DFT results

Compound  Symmetry  Case  lab value  Theory  Result
K2CuP  No. 63  -  -  r²SCAN+rVV10  energy spacing of the two uppermost valence bands 0.22 eV
LaTaN2O  No. 69  -  LaTaN2O (alloy, Imma): band gap 2.0 eV (optical measurement)  PBE0  computed minimum direct energy gap 2.331 eV
RbNa2CuO2  No. 139  -  -  AM05  lowest zone-centre optic mode frequency (negative when imaginary) 44.94 cm⁻¹
CaLuNO  Pmma  -  -  SevenNet-l3i5 (machine-learned potential)  polycrystalline shear modulus in the Voigt-Reuss-Hill approximation 42.18 GPa; Hill Young's modulus EH 110.8 GPa; Hill-averaged Poisson ratio 0.313; polycrystalline longitudinal sound velocity 4.960 km s⁻¹; isotropic aggregate VS 2.589 km s⁻¹; Debye temperature ΘD from the average sound velocity 341.1 K
NaCl-type thulium phosphide  -  -  density 7.669 g/cm³ (X-ray)  DFT-r2SCAN  modulus of rigidity (G) 70.7 GPa; elastic modulus 170 GPa; Poisson coefficient 0.20; ρ 7.66 g/cm^3; inverse volume compressibility 96.1 GPa; AU 0.38
lithium  No. 229  ε_[001] = -1.2%, uniaxial  -  WC  basal-plane ρλ 9.672 10⁻¹⁶ Ω m²; ρλ figure of merit for c-axis transport 9.652 10⁻¹⁶ Ω m²
Ni6In2AlSn3  No. 25  -  -  DFT-r2SCAN  average net Bader charge per Ni atom -0.51 e; average net Bader charge per In atom 0.33 e; average net Bader charge per Al atom 1.43 e; average net Bader charge per Sn atom 0.33 e
ordered In0.75Al0.125Ga0.125As  No. 38  -  -  B1WC  computed minimum direct energy gap 0.733 eV
Mg2RuAl  No. 99  -  -  DFT-r2SCAN  interband part of Im ε(ω) at a photon energy of 0.5 eV 5.6; interband part of Im ε(ω) at a photon energy of 0.75 eV 11; interband part of Im ε(ω) at a photon energy of 1 eV 20; interband part of Im ε(ω) at a photon energy of 1.25 eV 19; interband part of Im ε(ω) at a photon energy of 1.5 eV 21; interband part of Im ε(ω) at a photon energy of 2 eV 21
MoTe4Br  P-1  -  -  r²SCAN+rVV10  NN Te–Te separation 2.68 angstrom; dNN(Mo–Te) 2.73 angstrom; dNN(Te–Br) 2.97 angstrom
Sc5O6  No. 12  -  -  DFT-r2SCAN  bulk elastic modulus 166 GPa
Sr2BaCd  No. 99  -  -  DFT-HSE06  density of states within about 0.2 eV of the Fermi energy 1.064 states/eV per atom; mean magnitude of the group velocity on the Fermi surface 2.296 10⁵ m/s
AgPtPuO6  No. 163  -  -  DFT-r2SCAN  average QTAIM atomic volume of Ag 16.7 Å³; average QTAIM atomic volume of Pt 12.6 Å³; average QTAIM atomic volume of Pu 13.5 Å³; average QTAIM atomic volume of O 13.1 Å³
SrAu2Al  No. 166  -  -  PET-MAD-S 1.6 (machine-learned potential)  lowest zone-centre optic mode frequency (negative when imaginary) 84.48 cm⁻¹
FeAl5  Pmma  -  -  DFT-r2SCAN  stiffness coefficient c11 217 GPa; stiffness coefficient c12 67.2 GPa; stiffness coefficient c13 52.7 GPa; stiffness coefficient c22 78.2 GPa; stiffness coefficient c23 76.3 GPa; stiffness coefficient c33 214 GPa
NbFeCoIr  Pmmm  -  -  DFT-r2SCAN  average net Bader charge per Nb atom 1.32 e; average net Bader charge per Fe atom 0.21 e; average net Bader charge per Co atom -0.23 e; average net Bader charge per Ir atom -1.30 e